| Compound | Space group | Case | Method | Remark | Result | experiment |
|---|---|---|---|---|---|---|
| rutile zinc fluoride | - | Li(i), in the growth limit that most favours this defect | r2SCAN with HSE06 band edges | - | formation energy with the Fermi level at midgap -0.74 eV | - |
| SrTe3O8 | P42/m | - | DFT-r2SCAN | - | n(Te 5s) per atom summed over filled states 1.2; band center ε_5s − E_VBM of occupied Te states -8.80 eV; n(Te 5p) per atom summed over filled states 1.6; band center ε_5p − E_VBM of occupied Te states -4.86 eV; n(O 2p) per atom summed over filled states 5.0; band center ε_2p − E_VBM of occupied O states -2.82 eV | - |
| BeCu3 | P4/mmm, no. 123 | - | DFT-r2SCAN | - | crystal density 7.92 g/cm³; signed distance to the hull of all other phases (positive above) 11 meV atom⁻¹; cohesive energy 3.91 eV atom⁻¹; density of states at the Fermi level 0.27 per eV per atom | - |
| Na2Ba2B10O17(OH)2 | C2 | - | DFT-r2SCAN | without LO-TO splitting | maximum zone-center phonon frequency (no LO-TO splitting) 3322 cm⁻¹ | - |
| FeAcKH6 | P3m1, no. 156 | - | DFT-HSE06 | - | cell volume per atom 11.4 Å³/atom | - |
| In7Pd5Ca | Imm2, no. 44 | - | DFT-r2SCAN | - | average QTAIM atomic volume of Ca 14.6 Å3; average QTAIM atomic volume of Pd 19.9 Å3; average QTAIM atomic volume of In 20.6 Å3 | - |
| film of MoO3 (100) on HfS3 (001) | - | - | r2SCAN+rVV10 with HSE06 band edges | - | valence band offset E_v(MoO3) − E_v(HfS3) -2.52 eV; conduction band offset E_c(MoO3) − E_c(HfS3) -1.26 eV | - |
| aluminum tantalate (AlTaO4) | C2/m, no. 12 | O(i), in the growth limit that most favours this defect | r2SCAN with HSE06 band edges | further charges may be stable | formation energy with the Fermi level at midgap 2.78 eV | - |
| La2MgN2 | I4/mmm, no. 139 | - | PET-OMat-S (machine-learned potential) | - | Voigt–Reuss–Hill shear modulus 48.93 GPa; VRH-averaged elastic modulus E 122.3 GPa; C11 155.5 GPa; C12 58.97 GPa; C13 51.81 GPa; C33 109.8 GPa | - |
| Sc2Au4ZnAl | R-3m | - | DFT-r2SCAN | - | n(Sc 3d) per atom summed over filled states 2.0; mean energy of the filled scandium 3d states measured from the Fermi level -2.72 eV; n(Au 5d) per atom summed over filled states 9.6; mean energy of the filled gold 5d states measured from the Fermi level -5.24 eV; n(Zn 3d) per atom summed over filled states 10; mean energy of the filled zinc 3d states measured from the Fermi level -7.59 eV | - |
| InSc3O | Cmcm, no. 63 | - | DFT-r2SCAN | - | volume-normalised absorption cross-section of a small spherical particle in water over 400–700 nm 21 μm²/μm³; volume-normalised absorption cross-section of a small spherical particle in water over 700–1350 nm 5.0 μm²/μm³ | - |
| ThHTeI | R3m, no. 160 | at T = 300 K | r2SCAN+rVV10 | - | Λ_median of heat-carrying phonons 60 nm; κ-weighted median phonon speed 2.0 km s⁻¹; median lifetime of heat-carrying phonons 26 ps | - |
| CuRb3Br5 | I422, no. 97 | - | r2SCAN+U+rVV10 | - | E_hull 9 meV atom⁻¹; crystal density 3.93 g/cm³ | - |
| MnMgAc2O6 | Fm-3m, no. 225 | - | DFT-HSE06 | - | max abs(m) in Mn atomic spheres 2.59 μB | - |
| GaMnCa2Se5 | Cmc2_1, no. 36 | - | DFT-r2SCAN | - | partial DOS of Ca 3d states at E_F per eV and Ca atom 0.029; partial DOS of Mn 3d states at E_F per eV and Mn atom 0.35; partial DOS of Ga 4s states at E_F per eV and Ga atom 0.002; partial DOS of Ga 4p states at E_F per eV and Ga atom 0.014; partial DOS of Se 4p states at E_F per eV and Se atom 0.25 | - |
| Al3CuNd | I4mm, no. 107 | - | DFT-r2SCAN | - | a-axis resistivity at 300 K 10 μΩ cm; ρ_c(300 K) 17 μΩ cm | - |
| Ac2SrH4S2 | I4/mmm, no. 139 | - | DFT-r2SCAN | - | modulus of rigidity (G) 40 GPa; Young's modulus E 98 GPa | - |
| PbTh | P4/mmm, no. 123 | - | r2SCAN+SOC | - | cell volume per atom 30.0 Å³/atom | PbTh (I41/amd): volume = 29.15 Å³/atom (diffraction) |
| MnFe6CoB4 | Cmm2 | neutral Co-on-Fe antisite (next to 4 B, 1 Co, 7 Fe and 3 Mn), 36-atom cell, from the pure elements | DFT-PBEsol | - | E_f 0.06 eV | - |
| Si6O9N2 | R-3c, no. 167 | (10-14) surface plane | r2SCAN+rVV10 | - | surface energy per unit area 1.74 J m-2 | - |
| ordered NiSe0.5S0.5 | Cmm2, no. 35 | at T = 300 K | DFT-r2SCAN | metallic, and in good metals electrons carry most of the heat; the lattice part leaves out scattering by electrons, so may be too high | lattice thermal conductivity κ_L in the a direction 2.5 W m-1 K-1; lattice thermal conductivity along [010] 2.7 W m-1 K-1; lattice thermal conductivity along the c axis 2.5 W m-1 K-1 | - |
| Zn5La6 | Immm, no. 71 | - | DFT-r2SCAN | - | color coordinate L* 82; a* value 1; CIELAB b* (+ yellow, − blue) 0.00; CIELAB chroma C* 1 | - |
| ZnCu3Y2 | Fmmm, no. 69 | - | DFT-r2SCAN | - | plasma energy 5.07 eV; r.m.s. Fermi speed 5.04 ×10⁵ m/s; ρ_0λ product 10.7 ×10⁻¹⁶ Ω m²; minimum plasma energy ħω_p 4.62 eV; max. plasma freq. 5.39 eV; ρ × λ (best axis) 10.4 ×10⁻¹⁶ Ω m² | - |
| TaSrSbO6 | P-31c, no. 163 | - | DFT-r2SCAN | - | bulk modulus B 101 GPa | - |
| tetragonal LaOF | P4/nmm | N on O's site, in the growth that favours it most | r2SCAN with HSE06 band edges | - | formation energy with the Fermi level at midgap 0.95 eV | - |
| BaAgSF | P4/nmm | Ba on Ag's site, in the growth that favours it most | r2SCAN with HSE06 band edges | further charges may be stable | charge-state -1 formation energy (E_F at the VB maximum) 6.22 eV | - |
| CaPO3F·2H2O | P-1, no. 2 | - | r2SCAN+rVV10 shifted to the HSE06 gap | - | direct absorption onset at α = 1 μm⁻¹ 8.00 eV; calculated blueshift of the absorption onset from the bandgap 0.80 eV; direct absorption onset at α = 10 μm⁻¹ 9.10 eV; coefficient of direct absorption for 589 nm light 0.00 per μm; ideal PCE at 0.5 μm absorber thickness (direct transitions only) 0.0 % | - |
| BeKAs | P-6m2, no. 187 | - | DFT-r2SCAN | - | modulus of rigidity (G) 33.1 GPa; Young's modulus E 78.9 GPa; Poisson ratio 0.19; crystal density 3.01 g/cm³; modulus of hydrostatic compression 40.5 GPa; A_U 1.3 | - |
| Ru3NbTaTi | P3m1, no. 156 | - | PET-MAD-S 1.6 (machine-learned potential) | without LO-TO splitting | maximum zone-center phonon frequency (no LO-TO splitting) 233 cm⁻¹ | - |
| Si0.4N0.4O0.2 glass | - | S(O), mean across sites | DFT-HSE06 | this method missed its lab check in oxides; a learned potential made the glass; only 2 of 6 sites gave a value | vertical transition level (-1 → 0) relative to the valence band maximum 2.73 eV; E_CBM − ε_vert(-1→0) 2.15 eV | - |
| PdTlF6 | P-1, no. 2 | - | DFT-r2SCAN | - | mean Bader effective charge Q_B of Tl 1.97 e; mean Bader effective charge Q_B of Pd 1.67 e; mean Bader effective charge Q_B of F -0.61 e | - |
| zinc-blende beryllium oxide | - | - | DFT-r2SCAN | doubtful: two programs disagree under PBEsol | α_V/3 (300 K) 4.543 ppm/°C; Gruneisen gamma at 300 K 0.980 | BeO (P63mc): linear thermal expansion coefficient = 8 10⁻⁶/K (ceramic, typical value), Grüneisen parameter = 1.27 |